First-principles data

- SrAgBi (space group #194): r2SCAN+rVV10 volume 30 Å³ per atom [experiment: volume 29.10 Å³/atom (diffraction)]